First-principles data

Compound; Space group; Case; Method; Remark; Volume [Å³/atom]; expt.
NiSi2P3; Cm; Imm2 order; BEEF-vdW; -; 17.5; -
Au₂GaMg₄; R3̄m; -; DFT (r2SCAN); -; 19.4; -
BaGa₂GeZn; Imm2; -; DFT (r2SCAN); -; 22.0; -
Bi₄Ru; P4/nbm; -; r2SCAN+rVV10; -; 26.5; -
2H-WTe2; P63/mmc; +2% uniaxial strain along [0001]; r2SCAN+rVV10; -; 26.3; -
FRbSeTl₂; P2₁/m; -; r2SCAN+rVV10; -; 29.3; -
B₄CHg₃NTi₅; P3m1; -; DFT (r2SCAN); -; 12.2; -
rocksalt mercuric oxide; -; external pressure of 12 GPa; AM05; -; 13.2; HgO (Imm2) at ambient pressure: volume = 16.13 Å³/atom (diffraction)
AuHf₂Ti; P4/mmm; -; DFT (r2SCAN); -; 19.5; -
CoNiPt₂Si₂; R3m; -; SevenNet-0 (machine-learned potential); doubtful: it relaxed to a cell whose proportions differ from the given one's by over 8%; 13.9; -
Ni₂P₂Rh; Cmcm; -; DFT (r2SCAN); -; 13.3; -
C₁₂H₄N₂S₂; P1̄; -; r2SCAN+D3(BJ); -; 12.1; volume = 12.47 Å³/atom (150 K, diffraction)
Hf₂NZn; P6₃/mmc; -; DFT (r2SCAN); -; 15.5; -
CuS₄TlTm₂; Cmcm; -; DFT (r2SCAN); -; 22.2; -
CuMgZn₁₁; C2/m; -; DFT (r2SCAN); -; 14.7; -
PdCuSn2; P21/m; -; DFT (r2SCAN); -; 18.7; -
tantalum pentoxide; Pmmn; external pressure of 20 GPa; DFT-PBEsol; -; 12.8; Ta2O5 (Pmmm) at ambient pressure: volume = 12.73 Å³/atom (diffraction)
Mn₁₇S₁₈; R3̄m; -; DFT (r2SCAN); -; 17.2; -
C₄H₈Br₂CuN₂O₄; C2/c; -; r2SCAN+rVV10; -; 11.0; volume = 11.31 Å³/atom (150 K, diffraction)
Cl₆Cs₂CuHg; I4/mmm; -; r2SCAN+rVV10; -; 27.9; -
Br₆GaPbTl; P3; -; DFT (r2SCAN); -; 32.6; -
Ag₅AlY₆; Cmmm; -; DFT (r2SCAN); -; 23.9; -
CaPd₂Zn; R3̄m; -; DFT (r2SCAN); -; 19.6; -
Ba₃Nb₂O₉Pu; P3̄m1; -; DFT (r2SCAN); -; 15.1; -
tungsten diarsenide; P6₃/mmc; -; MACE-MPA-0 (machine-learned potential); doubtful: it relaxed to a cell whose proportions differ from the given one's by over 8%; 18.9; -
Ba3PtIn3; C2/m; -; DFT (r2SCAN); -; 35.1; -
N₆Sn₄Zr₉; R3̄m; -; DFT (r2SCAN); -; 15.9; -
FeCu2Ga4; I4/mmm; -1% biaxial strain in the (100) plane; MACE-MPA-0 (machine-learned potential); -; 14.3; -
In₂Rh₃Y; P3̄m1; -; DFT (r2SCAN); -; 17.5; -
Ta; Pm-3n; -; DFT (r2SCAN); -; 18.5; Ta (P-421m): volume = 18.34 Å³/atom (diffraction)
AsFeO₆Pb₂; Fm3̄m; -; PET-OMat-S (machine-learned potential); not the ground state; 12.1; -
zincblende magnesium sulfide; -; -; DFT-PBEsol; -; 22.6; MgS (Fm-3m): volume = 17.61 Å³/atom (diffraction)